Simulation summary

Calculations on AlB2-type ZrB2 (P6/mmm, #191) with PET-OMAD-S (machine-learned potential) yield a min. optical phonon freq. at Γ (imag. as negative) of 441.5 cm^-1, an average linear CTE at 300 K of 6.010 ×10⁻⁶ K⁻¹, a linear thermal expansivity normal to the c-axis at 300 K of 3.978 ×10⁻⁶ K⁻¹, a CTE ∥ c at 300 K of 10.07 ×10⁻⁶ K⁻¹, a heat-capacity-weighted average of the mode Grüneisen parameters at 300 K of 1.452 and a C_p at 300 K of 50.16 J/(mol K). As measured, it has a linear thermal expansion coefficient of 6 10⁻⁶/K (hexagonal), a linear thermal expansion coefficient of 5.7 10⁻⁶/K (in the basal plane, 300 K, high-temperature X-ray powder diffraction), a linear thermal expansion coefficient of 6.93 10⁻⁶/K (along c, 300 to 1073 K, push-rod dilatometry) and a heat capacity of 48.6 J/(mol K) (298 K).
Calculations on rock-salt CaO (Fm-3m, #225) with PBEsol yield an average linear CTE at 300 K of 11.90 ×10⁻⁶ K⁻¹, a heat-capacity-weighted average of the mode Grüneisen parameters at 300 K of 1.601, a C_p at 300 K of 42.90 J/(mol K) and a S(298.15 K) of 40.28 J/(mol K). In experiments on CaO (Fm-3m), the linear thermal expansion coefficient is 12.9 10⁻⁶/K (NaCl type), the Grüneisen parameter is 1.31, the heat capacity is 42 J/(mol K) (single crystal, 298 K) and the standard entropy is 38.2 J/(mol K) (lime).
With PET-MAD, quasi-harmonic to first order, at constant pressure, on a structure that the potential relaxed and DFT didn't, we obtain for PbRhPa (F-43m, #216) a C_p at 300 K (MLIP) of 75.0 J/(mol K).
With a learned potential, harmonic, on a structure that the potential relaxed and DFT didn't, we obtain for CdCsBr3 (Pnma, #62) a MLIP ratio of the top to the bottom of the first phonon gap (1 if gapless) of 1.06, a zero-point energy from a machine-learned potential of 16.5 meV per atom and a harmonic lattice entropy at 298 K from ML force field phonons of 246.5 J/(mol K).
Calculations on MgNaP (P4/nmm, #129) (element: Na, at: M) with PBEsol, harmonic yield an upper bound over lower bound of the lowest phononic bandgap from DFT-PBEsol (taken as 1 without a gap) of 1, a PBEsol zero-point energy of 37.2 meV per atom, a S_vib (298 K, PBEsol) of 89.7 J/(mol K), a vibrational heat capacity at 298 K from PBEsol harmonic phonon calculations of 68.4 J/(mol K), a wavenumber of the lowest vibrational mode at the M point of the Brillouin zone (DFT-PBEsol, negative if imaginary) of 47 cm^-1 and a normalized first moment of the Na partial phonon DOS (PBEsol) of 126 cm^-1.
Calculations on ScPO4 (Cmcm, #63) with PET-OMAD, quasi-harmonic to first order, at constant pressure (on a structure that the potential relaxed and DFT didn't) yield a C_p at 300 K (MLIP) of 102.6 J/(mol K). Experiment gives ScPO4 (I41/amd) a heat capacity of 93.05 J/(mol K) (298 K).
With PBEsol, we obtain for HgBeS2 (P-4m2, #115) an average linear CTE at 300 K of 6.662 ×10⁻⁶ K⁻¹, a heat-capacity-weighted average of the mode Grüneisen parameters at 300 K of 0.817, a C_p at 300 K of 85.60 J/(mol K) and a S(298.15 K) of 116.28 J/(mol K).
With self-consistent phonons (a learned potential corrected by r2SCAN, on DFT's structure as the potential relaxed it when warm), we obtain for SrGaSnH (P3m1) a lowest temperature of dynamical stability from SCPH with an r2SCAN-corrected MLIP of 0.0 K, a static frequency of the softest cell-doubling mode at 300 K (SCPH, r2SCAN-corrected potential) of 51 cm^-1, a lowest static optical phonon frequency at Γ (SCPH, r²SCAN-corrected potential, 300 K) of 99 cm^-1, a static frequency of the lowest zone-center optical phonon, if polar, at 300 K (SCPH, r2SCAN-corrected potential) of 99 cm^-1, a minimum static SCPH frequency in the supercell at 300 K with a machine-learned potential corrected to r2SCAN of 34 cm^-1 and a SCPH phonon entropy S_ph(300 K) from an ML potential with an r²SCAN correction of 126.4 J/(mol K).
With PET-OMAD-S (machine-learned potential), we obtain for B1 PbTe (external pressure of 2 GPa) an average linear CTE at 300 K of 10.05 ×10⁻⁶ K⁻¹, a heat-capacity-weighted average of the mode Grüneisen parameters at 300 K of 1.209, a C_p at 300 K of 49.82 J/(mol K) and a S(298.15 K) of 106.88 J/(mol K). As measured, PbTe (Fm-3m) at ambient pressure has a heat capacity of 12.08 cal/(mol K) (298 K) and a standard entropy of 110 J/(mol K) (298 K). As measured, PbTe (cubic, Fm-3m) at ambient pressure has a linear thermal expansion coefficient of 19.8 10⁻⁶/K (300 K). As measured, PbTe (rocksalt, Fm-3m) at ambient pressure has a Grüneisen parameter of 2.03 (X-ray diffraction).
With PET-OMAD-S (machine-learned potential), we obtain for ferroelectric NbLiO3 (R3c, #161) (external pressure of 4 GPa) a min. optical phonon freq. at Γ (imag. as negative) of 151.0 cm^-1, an average linear CTE at 300 K of 10.36 ×10⁻⁶ K⁻¹, a heat-capacity-weighted average of the mode Grüneisen parameters at 300 K of 1.282, a C_p at 300 K of 95.15 J/(mol K) and a S(298.15 K) of 85.00 J/(mol K). In the lab, NbLiO3 (R3c) at ambient pressure shows a linear thermal expansion coefficient of 10 10⁻⁶/K (273 to 673 K, mean linear coefficient) and a heat capacity of 96 J/(mol K). In the lab, NbLiO3 (hexagonal, R3c) at ambient pressure shows a standard entropy of 85.4 J/(mol K) (298 K).
Calculations on ordered Ga0.125Al0.875 (P4/mmm, #123) with PBEsol, quasi-harmonic to first order, at constant pressure yield a C_p at 300 K (PBEsol) of 24.3 J/(mol K).
Calculations on antiperovskite Sr3SbN (Pm-3m) (element: Sr) with r2SCAN, harmonic yield a band-edge frequency ratio f_upper/f_lower of the first phononic bandgap calculated with r2SCAN (1 if no gap exists) of 1.11, a r2SCAN ZPE of 27.7 meV per atom, a phonon entropy at 298 K calculated with r2SCAN of 195.5 J/(mol K), a r2SCAN harmonic phonon heat capacity at 298 K of 117.5 J/(mol K), a r2SCAN Sr-projected mean phonon frequency ⟨ω⟩ of 109 cm^-1 and a single-axis r.m.s. atomic displacement √⟨u²⟩ of Sr at T = 298 K (r2SCAN meta-GGA) of 0.115 Å.
Calculations on rock-salt ZrC (Fm-3m, #225) (external pressure of 8 GPa) with PET-OMAD-S (machine-learned potential) yield an average linear CTE at 300 K of 5.852 ×10⁻⁶ K⁻¹, a heat-capacity-weighted average of the mode Grüneisen parameters at 300 K of 1.655, a C_p at 300 K of 37.48 J/(mol K) and a S(298.15 K) of 32.80 J/(mol K). As measured, ZrC (B1 (NaCl), Fm-3m) at ambient pressure has a linear thermal expansion coefficient of 6.7 10⁻⁶/K (MC_x). As measured, ZrC (Fm-3m) at ambient pressure has a heat capacity of 38 J/(mol K) and a standard entropy of 7.96 cal/(mol K) (single crystal, 298.15 K).
With PET-OMAD, quasi-harmonic to first order, at constant pressure (on a structure that the potential relaxed and DFT didn't), we obtain for half-Heusler SnIrNb a C_p at 300 K (MLIP) of 71.4 J/(mol K).
With PET-OMAD-S (machine-learned potential), we obtain for TiRuNiSi2 (I-4m2) a min. optical phonon freq. at Γ (imag. as negative) of 131.2 cm^-1, an average linear CTE at 300 K of 8.977 ×10⁻⁶ K⁻¹, a heat-capacity-weighted average of the mode Grüneisen parameters at 300 K of 1.857, a C_p at 300 K of 109.50 J/(mol K) and a S(298.15 K) of 130.20 J/(mol K).
Calculations on CaCl2 (I4/m, #87) with r2SCAN, harmonic yield a band-edge frequency ratio f_upper/f_lower of the first phononic bandgap calculated with r2SCAN (1 if no gap exists) of 1, a r2SCAN ZPE of 29.7 meV per atom, a phonon entropy at 298 K calculated with r2SCAN of 107.4 J/(mol K) and a r2SCAN harmonic phonon heat capacity at 298 K of 70.5 J/(mol K). Measurements on CaCl2 (Pnnm) find a standard entropy of 108.4 J/(mol K) (298.15 K, evaluated compilation) and a heat capacity of 72.59 J/(mol K).